Calculated properties

| compound | space group | case | theory | result | experiment |
|---|---|---|---|---|---|
| fcc palladium | - | - | DFT (PBEsol) | EPC constant λ 0.343; electronic mean free path ℓ at 300 K 7.596 nm | - |
| orthorhombic Li2CdO2 | Fdd2 | - | HSE06 hybrid DFT | magnetic moment per atom 0.00 μB/atom | - |
| cubic Ti2CoCu3Al2 | Pn-3m | - | DFT (PBE) | formation energy with respect to competing phases 24 meV/atom | - |
| trigonal RuIrAgTi | P3m1 | - | DFT (PBEsol) | lowest optical phonon frequency at Γ (imaginary shown as negative) -60.61 1/cm | - |
| monoclinic NH4PCl4 | C2/m | - | r2SCAN+D4 | theoretical density 1.56 g cm⁻³ | - |
| monoclinic Ag2ZnZr2F14 | C2/m | - | r2SCAN meta-GGA | theoretical density 4.42 g cm⁻³; E_coh 4.57 eV/atom | - |
| Ba6CdSn3Nb2O18 | P-3m1 | - | r2SCAN meta-GGA | volume per atom 14.3 Å^3/atom | - |
| orthorhombic MoB2O6 | Pmn2_1 | - | r2SCAN meta-GGA | formation energy with respect to competing phases 33 meV/atom | - |
| tetragonal NbW2O3 | P4/mmm | - | r2SCAN meta-GGA | theoretical density 11.83 g cm⁻³; formation energy with respect to competing phases 456 meV/atom; E_coh 6.64 eV/atom; DOS at EF 0.64 per eV per atom | - |
| orthorhombic Ga2Te3 (digallium tritelluride) | Imm2 | - | r2SCAN+rVV10 | theoretical density 5.51 g cm⁻³; formation energy with respect to competing phases 11 meV/atom; E_coh 3.06 eV/atom | Ga2Te3 (F-43m): cohesive energy = 3.04 eV per atom (heats of formation); Ga2Te3 (sphalerite, F-43m): density = 5.75 g/cm³ |
| trigonal TiPdGe | P31m | - | r2SCAN meta-GGA | electronic density of states near the Fermi level (within about 0.4 eV) 0.571 states/eV per atom | - |
| WS2 containing 10^18 As atoms/cm³, grown at 600 °C and anion richness 0.1 (0 = anion-poor, 1 = anion-rich) | - | - | VASP (PBEsol) | log₁₀(p/cm⁻³) 17.55; dopant supersaturation -0.256 eV | - |
| fluorite-type mercury(II) fluoride | - | - | DFT-LDA | bulk modulus B0 120 GPa | bulk modulus = 94.4 GPa (powder, high-pressure X-ray diffraction) |
| Hf2CN | R-3m | - | optB88-vdW | ΔHf -1.60 eV/atom | - |
| rhombohedral Sr3TaO4(PO4) | R3m | - | r2SCAN+rVV10 | theoretical density 5.45 g cm⁻³; formation energy with respect to competing phases 104 meV/atom; E_coh 6.31 eV/atom | - |
| Zr2Al4C5 | R-3m | - | r2SCAN meta-GGA | shear modulus μ 138 GPa; E-modulus 335 GPa | - |
| tetragonal LaGa4 | I4/mmm | - | r2SCAN meta-GGA | theoretical density 6.79 g cm⁻³; E_coh 3.62 eV/atom; DOS at EF 0.31 per eV per atom | - |
| trigonal HfWSi | P3m1 | - | DFT (PBEsol) | bulk resistivity × MFP, directional mean 18.47 10⁻¹⁶ Ω m²; resistivity–mean free path product in the basal plane 15.05 10⁻¹⁶ Ω m²; ρλ product along [001] 33.86 10⁻¹⁶ Ω m²; Poisson's ratio (Voigt–Reuss–Hill average) 0.396; vL (polycrystal) 4.154 km/s; transverse acoustic velocity vT in polycrystalline form 1.722 km/s | - |
| rhombohedral InGaSSe | R3m | 2D sheet, 2 layers | rev-vdW-DF2 | cleavage energy Ecl 0.26 J/m² | - |
| triclinic Li6NiCo2O6F3 | P-1 | - | r2SCAN+U | theoretical density 4.26 g cm⁻³; formation energy with respect to competing phases 4 meV/atom | - |
| orthorhombic TlOBr | Pmmn | - | vdW-DF3-opt2 | E_exf 14.1 meV/Å^2 | - |
| hexagonal Bi2InGaO6 | P-6m2 | - | DFT (PBEsol) | directional harmonic mean hole mass ⟨1/mh*⟩⁻¹ 1.326 m₀ | - |
| hexagonal HfTa3B8 | P6/mmm | - | PET-OMAD-S (machine-learned potential) | Hill shear modulus 191.7 GPa; Hill-averaged Young's modulus 462.4 GPa; elastic modulus C11 547.3 GPa; elastic modulus C12 102.1 GPa; elastic modulus C13 183.2 GPa; elastic modulus C33 351.1 GPa | - |
| monoclinic CaMn6O10 | C2 | - | PBE+U | magnetic moment per atom 0.94 μB/atom | - |
| tetragonal SrZn2N2 | I4_1/amd | - | r2SCAN meta-GGA | theoretical density 5.04 g cm⁻³; formation energy with respect to competing phases 12 meV/atom; E_coh 3.28 eV/atom | - |
| Ca2PbIrO6 | P21 | - | HSE06 hybrid DFT | largest atomic magnetic moment 1.16 μB; magnetisation μ0M 0.00 T; energy of the lowest non-ferromagnetic order relative to the ferromagnetic state -64 meV per magnetic atom | - |
| beta-selenium monobromide | - | - | r2SCAN+D4 | magnetic moment per atom 0.00 μB/atom | - |
| tetragonal La2PdPtGe6 | P4mm | - | r2SCAN meta-GGA | magnetic moment per atom 0.00 μB/atom | - |
| HfSiO4 | F-43m | - | SevenNet-0 (machine-learned potential) | volume per atom 23.3 Å^3/atom | HfSiO4 (I41/amd): volume = 10.73 Å³/atom (diffraction) |
| orthorhombic RbMoAsO6 | Ima2 | - | r2SCAN meta-GGA | theoretical density 4.81 g cm⁻³; formation energy with respect to competing phases 21 meV/atom; E_coh 4.75 eV/atom | - |
| Janus PtSSe | P3m1 | sheet, 3 layers | PBE+D3(BJ) | cleavage energy Ecl 0.74 J/m² | - |
| trigonal K2Be(SO4)2 | P3 | - | HSE06 hybrid DFT | magnetic moment per atom 0.00 μB/atom | - |